[r2SCAN+rVV10] MgTe2 (Pnnm): mean atomic volume = 30 Å³/atom; vs expt.: MgTe2 (Pa-3): volume = 28.89 Å³/atom (diffraction)
[DFT-r2SCAN] Ce2HfNbN5 (Cmc21): mean atomic volume = 14 Å³/atom
[DFT-r2SCAN] La₀.₇₅Y₀.₂₅NbO₄ (C2/c, No. 15), random mixed crystal: mean atomic volume = 14 Å³/atom
[DFT-r2SCAN] cubic MnRhPdZn (F4̄3m, No. 216): mean atomic volume = 14 Å³/atom
[DFT-HSE06] tetragonal Ba₄AgGa₅Se₁₂ (P4̄, No. 81): mean atomic volume = 29 Å³/atom
[DFT (LDA)] rhombohedral In₂GaAl₂Sb₅ (R3m, No. 160): mean atomic volume = 30 Å³/atom
[DFT-r2SCAN] tetragonal MgTi₅Co₄ (P4/mmm, No. 123): mean atomic volume = 15 Å³/atom
[DFT (LDA)] tetragonal HfTa₂Fe₃ (P4/mmm, No. 123): mean atomic volume = 14 Å³/atom